Simulation summary

When Fe15O16 in C2/m is calculated with r2SCAN+U, the energy above the hull (EAH) is 57 meV atom⁻¹ and the density is 5.52 g cm⁻³.
When ordered Sr0.25Ca0.75Mg2 in R3m is calculated with DFT (r2SCAN), the wavelength of the reflectance dip is 440 nm and the R_min at the reflectivity dip is 52 %.
We ran DFT (r2SCAN) on Hf3Zr2Mn in Cmmm and found that its mean net atomic charge of Hf from Bader analysis is 0.35 e, its mean net atomic charge of Zr from Bader analysis is 0.32 e and its mean net atomic charge of Mn from Bader analysis is -1.70 e.
We ran r2SCAN with HSE06 band edges on S-site As in AgPS in Pnma and found that its (+/0) donor level above the valence band is 0.11 eV, its donor ionization energy (+/0) is 0.78 eV, its acceptor ionization energy (0/−) is 0.75 eV and its (0/−) acceptor level below the conduction band is 0.14 eV.
We ran r2SCAN+rVV10 with HSE06 band edges on a native H interstitial in PrErH2Cl4 in P-6m2 (chemical potentials set by the host's decomposition products) and found that its defect formation enthalpy with the Fermi energy at midgap is 1.62 eV.
We ran r2SCAN+rVV10 with HSE06 band edges on O-site N in Sr4As2O in I4/mmm (remark: further charges may be stable) and found that its unpaired-spin count for q = 0 is 1 and its unpaired-spin count for q = -1 is 0.00.
When Co9Cu5 in Amm2 ((001)-plane biaxial strain: +2.4%) is calculated with MEAM (force field), the ΔE vs. the undeformed cell is 8.862 meV atom⁻¹ and the mean in-plane stress σ∥ (positive = tensile) is 5.349 GPa.
When HfFe6Ge6 in P6/mmm is calculated with DFT (r2SCAN), the nearest-neighbour bond length d(Fe–Ge) is 2.50 angstrom and the nearest-neighbour bond length d(Hf–Ge) is 2.74 angstrom.
We ran DFT (r2SCAN) on Y4PS3 in I4/mmm and found that its spectral reflectance R(λ) at 450 nm is 8 %, its spectral reflectance R(λ) at 550 nm is 43 %, its spectral reflectance R(λ) at 633 nm is 78 % and its spectral reflectance R(λ) at 650 nm is 80 %.
When HoMnO3 in P63cm is calculated with r2SCANh, the G (polycrystalline average) is 82.4 GPa, the orientation-averaged Young's modulus is 214 GPa, the Poisson's ratio of a randomly oriented polycrystal is 0.300, the single-crystal elastic constant C11 is 245 GPa, the single-crystal elastic constant C12 is 122 GPa and the single-crystal elastic constant C13 is 138 GPa.
When Zr8Fe2Zn in C2/m is calculated with DFT (r2SCAN), the density of states at the Fermi energy is 0.80 per eV per atom.
When Zr2Si in I4/mcm is calculated with DFT (r2SCAN), the axial strain εa (%) at a volume strain of 1% is 0.34 and the % change in c per 1% change in cell volume is 0.33.
We ran DFT (r2SCAN) on La2Cu3Ga4Ge in P-4m2 and found that its L* value is 79, its CIE a* is 2, its CIELAB yellow-blue coordinate b* is 2 and its CIELAB chroma C* is 3.
We ran hybrid DFT (HSE06) on Sc-site Co in Cu2ScGaO4 in P-3m1 and found that its acceptor ionization energy (0/−) is 0.82 eV and its (0/−) acceptor level below the conduction band is 1.70 eV.
When a neutral Nb-on-Ti antisite in TiTa2NbC4 in P4/mmm (32-atom cell) is calculated with DFT (PBEsol), the near-Fermi-level density of states (DOS, window half-width ≈ 0.4 eV) is 0.321 states/eV per atom.
We ran DFT (r2SCAN) on K2UO4 in I4/mmm and found that its formation energy is -2.9 eV atom⁻¹. In the lab, it shows a formation enthalpy of -1920 kJ/mol (298.15 K, solution calorimetry).
We ran hybrid DFT (HSE06) on TiSnO3 in R3m and found that its theoretical band gap is 2.7 eV. As measured, TiSnO3 (R-3) has a band gap of 1.82 eV (powder, diffuse reflectance).
We ran hybrid DFT (HSE06) on AlVF5 in Immm and found that its magnitude of the largest V magnetic moment within atomic spheres is 2.26 μ_B.
When Ba3SrCl4Br4 in I4mm is calculated with WC (remark: doubtful: it includes the strain energy of another functional's geometry), the formation energy is -2.5 eV atom⁻¹.
When K2TaSbO6 in Fm-3m is calculated with DFT (r2SCAN), the nearest-neighbour bond length d(Sb–O) is 1.99 angstrom, the nearest-neighbour bond length d(Ta–O) is 1.99 angstrom and the nearest-neighbour bond length d(K–O) is 2.81 angstrom.
We ran r2SCAN+D3(BJ) on C2ClNO in P-1 and found that its unit-cell parameter b is 6.692 angstrom, its density is 1.720 g cm⁻³, its average nearest-neighbor distance is 1.284 angstrom, its shortest Cl–X distance (X in the first shell) is 1.736 angstrom and its longest Cl–neighbour distance in the first coordination sphere is 1.736 angstrom.
When the (10-1) surface of Fe2Pt3Al in P21/m is calculated with DFT (r2SCAN), the work function is 4.6 eV.
When the Ga2Al2NP3 (11-20) surface in P3m1 (film thickness 9.2 Å) is calculated with SCAN+rVV10, the theoretical lowest direct bandgap is 1.908 eV.
When a neutral O vacancy in Y3Al5O12 (garnet, charge 0) is calculated with hybrid DFT (HSE06) (remark: this method missed its lab check), the energy of formation taking half the total energy of an isolated O2 molecule as the reference is 6.65 eV.
When TaNiS5 in Cmcm (at 600 K) is calculated with r2SCAN+rVV10, the upper cut-off frequency enclosing 50% of the integrated spectral thermal conductivity κ(ω) for 100 nm grains is 76 cm⁻¹ and the upper cut-off frequency enclosing 90% of the integrated spectral thermal conductivity κ(ω) for 100 nm grains is 180 cm⁻¹.
When Lu2Nb2O7 in Fd-3m is calculated with DFT (r2SCAN), the nearest-neighbour bond length d(Nb–O) is 2.05 angstrom and the nearest-neighbour bond length d(Lu–O) is 2.21 angstrom.
When La2NiCuCd4 in Amm2 is calculated with DFT (r2SCAN), the optical absorption per unit volume of a small spherical particle in water between 400 and 700 nm is 16 μm²/μm³ and the optical absorption per unit volume of a small spherical particle in water between 700 and 1350 nm is 5.2 μm²/μm³.
When Ti-site Mn (next to 5 C and 1 N) in TiNbCN in C2/m (substitution level 1/12) is calculated with r2SCAN+rVV10, the near-Fermi-level density of states (DOS, window half-width ≈ 0.4 eV) is 0.369 states/eV per atom, the spin polarization P close to the Fermi level is 4.09 %, the net magnetic moment of the simulation cell (spin only) is 3.871 μ_B and the highest spin moment of any atom is 3.354 μ_B.
We ran r2SCAN+rVV10 on Ag2Ga2Te3S in C2 and found that its average on-site IFC (Ag) is 51 N/m, its average on-site IFC (Ga) is 135 N/m, its average on-site IFC (Te) is 122 N/m and its average on-site IFC (S) is 132 N/m.
We ran r2SCAN+U on BiCuTeO6 in P42nm and found that its Te 5s orbital occupancy per atom is 0.7, its Te 5s-band center vs. EF (occupied states) is -10.87 eV, its Te 5p orbital occupancy per atom is 1.3, its Te 5p-band center vs. EF (occupied states) is -6.60 eV, its O 2p orbital occupancy per atom is 5.0 and its O 2p-band center vs. EF (occupied states) is -3.75 eV.
When In in I4/mmm is calculated with DFT (r2SCAN), the density of states at the Fermi energy is 0.41 per eV per atom.
We ran r2SCAN with spin–orbit coupling on marcasite-type RuP2 (remark: The undoped crystal's own electrons and holes change the coefficient by 10 μV/K or more up to 10¹⁸ per cm³ at 600 K and up to 10¹⁹ at 900 K, and the second set's often at heavier doping and lower temperature too. Those values hang on the gap, and on giving electrons and holes the same relaxation time. r2SCAN usually makes a gap too narrow. HSE06 gives these bands a gap of 1.05 eV) and found that its undoped thermopower at room temperature with ∇T along a is 80 μV/K, its undoped thermopower at 600 K with ∇T along a is 7 μV/K, its undoped thermopower at 900 K with ∇T along a is -61 μV/K, its thermoelectric power of the undoped crystal parallel to the b axis at room temperature is 833 μV/K, its thermoelectric power of the undoped crystal parallel to the b axis at 600 K is 466 μV/K and its thermoelectric power of the undoped crystal parallel to the b axis at 900 K is 328 μV/K.